HSE06 run on lautite (CuAsS) (remark: doubtful: it includes the strain energy of another functional's geometry) finished: formation energy = -0.26 eV per atom [experimental value: formation enthalpy = -64.3 kJ/mol (at 298 K, by electromotive force measurements)]
r²SCAN run on KHS₂O₇ (P2₁/c, no. 14) finished: bulk modulus = 17 GPa
r2SCAN+U run on Fe₂GeO₅ (P1̄, no. 2) (remark: without LO-TO splitting) finished: highest zone-center phonon frequency = 812 cm⁻¹
r²SCAN run on Sc₈Ge₃SeS₄ (R3̄m, no. 166) finished: absorption of a small sphere in water (400 to 700 nm) = 18 μm²/μm³, absorption of a small sphere in water (700 to 1350 nm) = 8.4 μm²/μm³
r2SCAN+rVV10 run on Cd₃In₂Se₆ (R3, no. 146) finished: band centre from the valence band top (filled shells, Se 4p) = -2.01 eV
r²SCAN run on YHg₃ (P6₃/mmc, no. 194) finished: highest phonon energy = 18 meV
r²SCAN run on Ti₃VAl₂C₂ (P3m1, no. 156) finished: lowest optical phonon at the zone centre (negative if imaginary) = 103.8 cm⁻¹
r²SCAN run on Ca₆AgIn₂ (P3̄m1, no. 164) finished: electrons per atom (filled shells, Ag 4d) = 9.9, band centre from the Fermi level (filled shells, Ag 4d) = -5.11 eV, electrons per atom (filled shells, In 5s) = 1.6, band centre from the Fermi level (filled shells, In 5s) = -5.30 eV, electrons per atom (filled shells, In 5p) = 3.9, band centre from the Fermi level (filled shells, In 5p) = -1.23 eV